{"formula": "cubic CsBr (110)/SiO₂ (100) (P4₁2₁2) heterostructure", "xc": "r2SCAN+rVV10 with HSE06 band edges", "valence offset (film less substrate) [eV]": 3.23, "conduction offset (film less substrate) [eV]": 1.24}
{"formula": "YAM (Y₄Al₂O₉)", "case": "temperature: 600 K", "xc": "r²SCAN", "frequency below which heat is carried in 100 nm grains (50%) [cm-1]": 52, "frequency below which heat is carried in 100 nm grains (90%) [cm-1]": 255}
{"formula": "Ga3AlO6", "sg": "R-3", "xc": "r²SCAN", "mean linear thermal expansion (1300 K) [ppm/K]": 9.1}
{"formula": "Y₆Si₂SbTe₃", "sg": "C2/m", "xc": "r2SCAN+rVV10", "elastic constant (C44) [GPa]": 67.5, "elastic constant (C55) [GPa]": 37.8, "elastic constant (C66) [GPa]": 33.1, "elastic constant (C15) [GPa]": 14.8, "elastic constant (C25) [GPa]": -7.7, "elastic constant (C35) [GPa]": -5.7}
{"formula": "hexagonal Ru (10-10) on tetragonal Zr₃Te (110)", "xc": "r2SCAN+rVV10", "work of separation [J/m²]": 5.34, "shortest distance across [Å]": 2.43, "contact potential [eV]": 1.32}
{"formula": "CdSiAsP", "sg": "I2₁2₁2₁", "case": "Li on the Cd site, growth conditions giving the lowest defect formation energy", "xc": "r2SCAN with HSE06 band edges", "formation energy with Fermi level in mid gap [eV]": 0.13}
{"formula": "hexagonal Ta₂GaC (0001) on cubic Xe (111)", "xc": "r2SCAN+rVV10", "remark": "this method failed a lab check: work of separation", "work of separation [J/m²]": 0.191}
{"formula": "Ag3SI", "sg": "R3", "xc": "HSE", "electronic permittivity": 6.73, "refractive index": 2.59, "birefringence": 0.003, "reflectance below the gap": 0.197, "electronic polarisability [Å³ per formula unit]": 18.5}
{"formula": "Bi₆Cu₃S₁₀I", "sg": "Pnma", "lab value": "volume 23.98 Å³/atom (296 K, diffraction)", "xc": "r²SCAN", "volume [Å³ per atom]": 24.2}
{"formula": "gamma-Ca₂GeO₄", "case": "La on the Ca site, growth environment most conducive to this defect, lattice site 4c (0.22, 0.25, 0.49)", "xc": "r2SCAN with HSE06 band edges", "formation energy with Fermi level at valence band top (charge +1) [eV]": -3.39, "formation energy with Fermi level at valence band top (charge -1) [eV]": 6.45}
{"formula": "Na₃MnCr₃S₈", "sg": "R-3m", "xc": "HSE", "calculated least direct gap [eV]": 1.40}
{"formula": "HfSBr", "sg": "R3m", "case": "wavelength: 633, thickness: 10", "xc": "r²SCAN", "contrast of the reflectance between polarisations at 633 nm [points]": 2}
{"formula": "Ca₃MoO₆", "sg": "R-3", "case": "temperature: 600 K", "xc": "r²SCAN", "lattice thermal conductivity (a) [W/(m K)]": 3.5, "lattice thermal conductivity (b) [W/(m K)]": 3.5, "lattice thermal conductivity (c) [W/(m K)]": 3.1}
{"formula": "Hf₃Pt₂", "sg": "P-3m1", "xc": "rSCAN", "density of states within about 0.2 eV of the Fermi level [states/eV per atom]": 0.885}
{"formula": "BaZrS₃", "sg": "Pm-3m", "lab value": "BaZrS3 (Pnma): band gap 1.88 eV (powder, diffuse reflectance)", "xc": "r²SCAN", "r2SCAN gap without the coupling [eV]": 0.79}
{"formula": "FrAu", "sg": "Pm-3m", "xc": "HSE", "calculated band gap [eV]": 1.10}
{"formula": "a-H₀.₄Si₀.₃₇B₀.₁₈C₀.₀₅ (2.195 g/cm3)", "xc": "r2SCAN+rVV10", "remark": "a learned potential made the glass; the alloy has partly unmixed; this method failed its lab check; its conductivities tend to be low", "Allen-Feldman thermal conductivity (100 K) [W/(m K)]": 0.363, "Allen-Feldman thermal conductivity (150 K) [W/(m K)]": 0.474, "Allen-Feldman thermal conductivity (200 K) [W/(m K)]": 0.542, "Allen-Feldman thermal conductivity (250 K) [W/(m K)]": 0.585, "Allen-Feldman thermal conductivity (400 K) [W/(m K)]": 0.651, "Allen-Feldman thermal conductivity (500 K) [W/(m K)]": 0.670}
{"formula": "monolayer HfSSe stacked on monolayer WSSe", "xc": "r2SCAN+rVV10 with HSE06 band edges", "remark": "this method failed a lab check: barrier for holes", "hole barrier from the lower sheet into the upper [eV]": 0.944}
{"formula": "SrPdCuAl", "sg": "R3m", "xc": "r²SCAN", "electrons per atom (filled shells, Pd 4d)": 9.5, "band centre from the Fermi level (filled shells, Pd 4d) [eV]": -3.44, "electrons per atom (filled shells, Cu 3d)": 9.8, "band centre from the Fermi level (filled shells, Cu 3d) [eV]": -3.10, "electrons per atom (filled shells, Al 3p)": 2.7, "band centre from the Fermi level (filled shells, Al 3p) [eV]": -2.58}
{"formula": "Sc₈MgAg₂", "sg": "C2/m", "xc": "r²SCAN", "net moment [μB per atom]": 0.23}
{"formula": "Ba₈As₃PCl₄", "sg": "R-3m", "xc": "r2SCAN+rVV10 shifted to the HSE06 gap", "calculated onset above band gap [eV]": 0.02, "onset of direct absorption at 10 per μm [eV]": 2.45, "direct absorption at 589 nm [per μm]": 7.9, "efficiency of an ideal solar cell 0.5 μm thick by direct absorption [%]": 27.7}
{"formula": "Cd₂Zn₃S₃Se₂", "sg": "Imm2", "xc": "GGA-PBEsol", "volume [Å³ per atom]": 22.5}
{"formula": "ScHf₂Pb₂N₂", "sg": "P-3m1", "xc": "r²SCAN", "density [g/cm³]": 10.54, "cohesive energy [eV/atom]": 5.73, "states at Fermi level [per eV per atom]": 0.24}
{"formula": "La₂Zn₆Ge₃", "sg": "P-62m", "case": "isolated Ga impurity", "xc": "r²SCAN", "remark": "it replaces Ge; with a chemical potential of -0.32 eV for the replaced atom", "heat of solution from its element [eV]": -0.27}